DFT results

[DFT-r2SCAN] titanium iridium germanide TiIrGe (P6̄2m, No. 189), non-spin-polarized: volume per atom = 15.2 Å3/atom
[r²SCAN+rVV10] CsCoScSe3 (Cmcm): volume per atom = 27.0 Å3/atom
[DFT (LDA)] iridium oxide IrO₂ (P4₂/mnm, No. 136), (001) in-plane biaxial strain of +2.4%: volume per atom = 10.6 Å3/atom [measured: unstrained IrO2 (P42/mnm): volume 10.68 Å³/atom (diffraction)]
[r²SCAN+U] cesium silver nickel fluoride Cs₂AgNiF₆ (I4/mmm, No. 139): volume per atom = 16.4 Å3/atom
[DFT-r2SCAN] BaRhPdPt3 (P-6m2): volume per atom = 18.9 Å3/atom
[DFT-r2SCAN] potassium cobalt manganese sulfide K₂CoMnS₄ (F222, No. 22): volume per atom = 24.5 Å3/atom
[r²SCAN+rVV10] Na2CdO2 (I4/mmm): volume per atom = 14.9 Å3/atom
[DFT-PBE] wurtzite CdSe (P63mc): volume per atom = 30.1 Å3/atom [measured: volume 28.05 Å³/atom (diffraction)]